Formula  Space group  Case  expt.  Theory  Remark  Result
ZnSrO₂  R3̄m, rhombohedral  (101̄0) plane strained biaxially by +1%  ZnSrO2 (Pnma): band gap = 3.95 eV (nanostructure, optical absorption edge)  DD-RSH-CAM+SOC  -  calculated minimum vertical band gap 6.105 eV
Mg6HgSe3Te4  R3m  -  -  DFT (LDA)  -  calculated minimum vertical band gap 0.629 eV
ordered Mg₀.₅Zn₀.₅Se₀.₅Te₀.₅  R3m, rhombohedral  +1.6% biaxial strain parallel to (0001), zero out-of-plane strain  -  hybrid DFT (HSE06)  -  calculated minimum vertical band gap 2.396 eV
ZnAu₂SiS₄  Pmn2₁, orthorhombic  (001) plane strained biaxially by -2.4%  -  r²SCAN0  -  calculated minimum vertical band gap 3.507 eV
ordered Mg₀.₄Cd₀.₆S₀.₆Se₀.₄  R3m, rhombohedral  (0001) plane strained biaxially by -1.5%  -  hybrid DFT (HSE06)  -  calculated minimum vertical band gap 1.858 eV; E_strain 3.533 meV/atom; mean biaxial stress (tension positive) -1.480 GPa
Sr3Sc2O5Te  P4/mmm  -  -  B3PW91  -  calculated minimum vertical band gap 3.812 eV
NbAg₃Se₄  P4̄3m, cubic  -  -  SCAN  -  calculated minimum vertical band gap 1.925 eV
Al₂In₄As₃Sb₃  P3m1, trigonal  fixed In₄Al₂P₃Sb₃ cell  -  DFT (r2SCAN)  doubtful: the gap is so narrow that the bands may be crossed or inverted  calculated minimum vertical band gap 0.061 eV
Ne  Fm3̄m, cubic  -  Ne (Fm-3m): band gap = 21.58 eV (at an unstated temperature, by optical transmission, on a film)  HSEsol  doubtful: the result may owe much to the strain of another method's geometry  calculated minimum vertical band gap 14.78 eV; harmonic mean of the directional hole effective masses 5.561 m0
1T-HfS₂  -  1 GPa  -  DD-PBE0  -  calculated minimum vertical band gap 2.483 eV
RuTeSe  P2/m  -  -  HSEsol  -  calculated minimum vertical band gap 0.856 eV
Sb₆MoO₁₂  R3̄, rhombohedral  -  -  DFT (r2SCAN)  -  calculated minimum vertical band gap 2.201 eV
ordered AgTe₀.₂₅S₁.₇₅  P1, triclinic  +3.6% biaxial strain parallel to (001), zero out-of-plane strain  -  hybrid DFT (HSE06)  -  calculated minimum vertical band gap 2.469 eV
tetragonal SrC₂  -  (110) plane strained biaxially by -2.4%  -  hybrid DFT (HSE06)  -  calculated minimum vertical band gap 3.724 eV; E_strain 11.49 meV/atom; mean biaxial stress (tension positive) -4.228 GPa
ordered W₀.₇₅Mo₀.₂₅O₃  I4mm, tetragonal  -1.2% [100] uniaxial strain  -  GW (G0W0@r²SCAN)  -  calculated minimum vertical band gap 1.129 eV; median photon energy of the optical transitions 5.534 eV
HgK₂Te₂(010) surface  C2/m, monoclinic  thickness t = 14.1 Å  -  hybrid DFT (HSE06)  -  calculated minimum vertical band gap 2.488 eV